face-centered cubic Pt: calculated and measured properties

Entropy at 300 K
- calculated, PET-OMAD-S (machine-learned potential): 40.35 J/(K mol Pt)
- calculated, DFT-r2SCAN: 41.93 J/(K mol Pt)
- calculated, DFT-PBEsol: 40.69 J/(K mol Pt)
- calculated, DFT-PBE: 42.68 J/(K mol Pt)
- measured: 41.63 J/(mol K) (standard entropy, 298.15 K)
- measured: 9.95 cal/(mol K) (standard entropy, Ag type (fcc), 298 K)
- measured: 41.8 J/(mol K) (standard entropy, fcc, 298 K)

Volume
- calculated, DFT (LDA): 14.72 Å³/atom
- calculated, LAK: 16.06 Å³/atom
- calculated, HISS: 15 Å³/atom
- calculated, DFT-r2SCAN: 15.33 Å³/atom
- calculated, HSEsol+SOC: 14.81 Å³/atom
- calculated, DFT-PBEsol: 15.02 Å³/atom
- calculated, PBE+D3: 15.16 Å³/atom
- calculated, DFT-HSE06: 15.14 Å³/atom
- calculated, MS2: 14.89 Å³/atom
- calculated, PBE0: 15.24 Å³/atom
- calculated, DFT-PBE: 15.62 Å³/atom
- calculated, PBE+rVV10L: 15.46 Å³/atom
- calculated, PET-MAD-S 1.6 (machine-learned potential): 15.42 Å³/atom
- calculated, vdW-DF-cx: 15.16 Å³/atom
- measured: 15.08 Å³/atom (diffraction)

Band gap
- calculated, DFT-HSE06: 0.00 eV
- calculated, HSE12s: 0.00 eV
- calculated, N12: 0.00 eV
- calculated, GW (G0W0@PBEsol): 0.00 eV
- calculated, PW91: 0.00 eV
- calculated, OFR2: 0.00 eV
- calculated, SCAN+rVV10: 0.00 eV
- calculated, DFT (LDA): 0.00 eV
- calculated, r²SCAN+rVV10: 0.00 eV
- calculated, PBEsol+SOC: 0.00 eV
- calculated, DFT-PBEsol: 0.00 eV
- calculated, DFT-PBE: 0.00 eV
- calculated, SCAN: 0.00 eV
- calculated, DFT-r2SCAN: 0.00 eV
- measured: 0 eV (a metal, no gap)